Calculations on HfTaMn3Co5Sb5 in R3m with r2SCAN meta-GGA (remark: the magnetic order is undecided) yield a largest local moment of 3.81 μB, a saturation magnetic polarisation Js of 0.45 T, an abs(P(EF)) of 87 % and an energy by which FM order is favored over the best competing order of -0.1 meV per magnetic atom.
Calculations on V7CrGa4N4 (vanadium chromium gallium nitride) in P63mc with r2SCAN meta-GGA yield a largest local moment of 2.20 μB, a saturation magnetic polarisation Js of 0.00 T, an abs(P(EF)) of 0.00 % and an energy by which FM order is favored over the best competing order of -24 meV per magnetic atom.
With r2SCAN meta-GGA, we obtain for Er3Co4Ga4 intermetallic in I-43m (remark: 4f moments left out) a largest local moment of 1.15 μB, a saturation magnetic polarisation Js of 0.00 T, an abs(P(EF)) of 0.00 % and an energy by which FM order is favored over the best competing order of -27 meV per magnetic atom.
Calculations on Fe3Ni2 intermetallic in P4/mmm with r2SCAN meta-GGA yield a largest local moment of 2.94 μB, a saturation magnetic polarisation Js of 2.01 T, an abs(P(EF)) of 59 % and an energy by which FM order is favored over the best competing order of 23.9 meV per magnetic atom. When Fe0.6Ni0.4 (alloy, Fm-3m) is measured, the ordered moment is 2.44 μB (polycrystal, for Fe, 298 K, disordered, neutron scattering). When Fe0.6Ni0.4 (alloy, L1_0, P4/mmm) is measured, the saturation magnetisation is 1.847 T (film).
With r2SCAN meta-GGA, we obtain for thorium dinitride (ThN2) in C2/m a largest local moment of 0.28 μB and a saturation magnetic polarisation Js of 0.00 T.
With r²SCAN+U, we obtain for HfMo2O6 (hafnium molybdenum oxide) in P21/c a largest local moment of 1.16 μB, a saturation magnetic polarisation Js of 0.43 T and an energy by which FM order is favored over the best competing order of 22 meV per magnetic atom.
Calculations on KMn15S15Cl in R3m with HSE06 hybrid DFT yield a largest local moment of 4.45 μB, a saturation magnetic polarisation Js of 0.10 T and an energy by which FM order is favored over the best competing order of -62.3 meV per magnetic atom.
With r²SCAN+rVV10, we obtain for BiNiO3 in P21/c (remark: the magnetic order is undecided) a largest local moment of 1.36 μB, a saturation magnetic polarisation Js of 0.21 T, an abs(P(EF)) of 24 % and an energy by which FM order is favored over the best competing order of 3 meV per magnetic atom. As measured, BiNiO3 (P-1) has an ordered moment of 1.76 μB (for Ni, 5 K, neutron powder diffraction).
Calculations on VCu2Zn intermetallic in I4/mmm with r2SCAN meta-GGA yield a largest local moment of 1.56 μB and an energy by which FM order is favored over the best competing order of -138 meV per magnetic atom.
With r2SCAN meta-GGA, we obtain for Ti3Si (titanium silicide) in P42/n a largest local moment of 0.60 μB, a saturation magnetic polarisation Js of 0.00 T, an abs(P(EF)) of 0.00 % and an energy by which FM order is favored over the best competing order of -18.8 meV per magnetic atom.
With r2SCAN meta-GGA, we obtain for CoNiIn3 intermetallic in C222 (remark: the magnetic order is undecided) a largest local moment of 1.71 μB, a saturation magnetic polarisation Js of 0.20 T, an abs(P(EF)) of 16 % and an energy by which FM order is favored over the best competing order of 0.0 meV per magnetic atom.
With r2SCAN meta-GGA, we obtain for Ac2Fe3Si4 (actinium iron silicide) in Cmcm a largest local moment of 2.42 μB, a saturation magnetic polarisation Js of 0.00 T, an abs(P(EF)) of 0.00 % and an energy by which FM order is favored over the best competing order of -61 meV per magnetic atom.
Calculations on CrSn3P4 (chromium tin phosphide) in P2/c with r²SCAN+rVV10 yield a largest local moment of 2.60 μB, a saturation magnetic polarisation Js of 0.00 T, an abs(P(EF)) of 0.00 % and an energy by which FM order is favored over the best competing order of -32 meV per magnetic atom.
With r2SCAN meta-GGA, we obtain for Sr3Ta3Ni4 intermetallic in Cmcm (remark: the magnetic order is undecided) a largest local moment of 0.07 μB, a saturation magnetic polarisation Js of 0.01 T and an abs(P(EF)) of 9 %.
With r2SCAN meta-GGA, we obtain for Sc2InAl in P4/mmm a largest local moment of 0.30 μB, a saturation magnetic polarisation Js of 0.00 T, an abs(P(EF)) of 0.00 % and an energy by which FM order is favored over the best competing order of -8 meV per magnetic atom.
With r2SCAN meta-GGA, we obtain for Ca7Si3O in Cmcm (remark: the magnetic order is undecided) a largest local moment of 0.17 μB, a saturation magnetic polarisation Js of 0.00 T and an energy by which FM order is favored over the best competing order of -1 meV per magnetic atom.